| Formula | Symmetry | System | Method | Remark | Result | measured |
|---|---|---|---|---|---|---|
| monoclinic Bi5Sn2Sr4 | P2/m, #10 | - | r2SCAN+rVV10 | - | unscreened free-electron (Drude) plasma energy 3.99 eV; minimum unscreened plasma energy over polarizations 3.39 eV; first (lowest) plasmon energy 11.32 eV; localized surface plasmon resonance quality factor −ε1/ε2 at 633 nm 0.52; total solar absorptance of an opaque surface 43 %; visible transmittance T_vis at a film thickness of 10 nm 39 % | - |
| WTe2 | P-6m2 | electrons | r2SCAN+SOC | The undoped crystal's own electrons and holes change the coefficient by 10 μV/K or more up to 10¹⁹ per cm³ at 900 K, and the second set's often at heavier doping and lower temperature too. Those values hang on the gap, and on giving electrons and holes the same relaxation time. r2SCAN usually makes a gap too narrow. HSE06 gives these bands a gap of 0.97 eV | thermoelectric power at 900 K and a carrier density of 1e+18 cm⁻³ -281 uV/K; thermoelectric power at 900 K and a carrier density of 1e+19 cm⁻³ -510 uV/K; thermoelectric power at 900 K and a carrier density of 1e+20 cm⁻³ -337 uV/K; thermoelectric power at 900 K and a carrier density of 1e+21 cm⁻³ -148 uV/K | - |
| RbAlBP2O8(OH) | P21/c | - | r²SCAN | - | volume per atom 11.9 Å3/atom | volume 11.83 Å³/atom (295 K, diffraction) |
| tetragonal OsOCl3 | P42/mnm, #136 | - | r2SCAN+rVV10 | - | net spin moment 0.00 μB/atom | - |
| tetragonal BiCaBa | P4/nmm, #129 | - | r2SCAN+rVV10 | - | ratio of absorption cross-section to particle volume for a small sphere suspended in water at wavelengths of 400 to 700 nm 9.6 μm²/μm³; ratio of absorption cross-section to particle volume for a small sphere suspended in water at wavelengths of 700 to 1350 nm 4.3 μm²/μm³ | - |
| trigonal TcNaRbCl6 | P-31c, #163 | - | HSE | - | theoretical band gap 3.38 eV | - |
| α-Sr2VO4 | I4/mmm | start: r²SCAN | spin-polarised G₀W₀@r2SCAN (with r2SCAN+U's spin-orbit coupling added) | - | CBM spin splitting (G0W0+SOC, r²SCAN starting point) 0.00 eV; E(lowest empty d) − E_CBM (G₀W₀/r²SCAN + SOC) 0.00 eV | - |
| monoclinic PuCu2Ba2Se5 | C2/m, #12 | - | r2SCAN+rVV10 | - | barium 5p occupation number per atom 6.0; DOS-weighted average of E − E_VBM over occupied Ba 5p states -12.97 eV; copper 3d occupation number per atom 9.7; DOS-weighted average of E − E_VBM over occupied Cu 3d states -2.17 eV; plutonium 6d occupation number per atom 2.5; plutonium 5f occupation number per atom 5.2 | - |
| tetragonal SnMgDy | I4/mmm, #139 | - | r²SCAN | - | volume per atom 25.4 Å3/atom | - |
| skutterudite IrP3 | - | N atom occupying a P lattice site (N_P), in the growth that favours it most | r2SCAN with HSE06 band edges | - | defect formation enthalpy with the Fermi energy at midgap 2.77 eV | - |
| triclinic C28H29NO5 | P1, #1 | - | r2SCAN+SOC | - | electronic band gap at the r2SCAN+SOC level 3.45 eV | - |
| trigonal IrSrCsH6 | P312, #149 | - | r²SCAN | - | electron effective mass for density of states calculations 0.67 m0; NC (300 K) 1.4e+19 cm⁻³; energy distance from the lowest conduction band to the next 1.93 eV; mh* 36 m0; m*_DOS,h 33 m0; effective valence band density of states (300 K) 4.8e+21 cm⁻³ | - |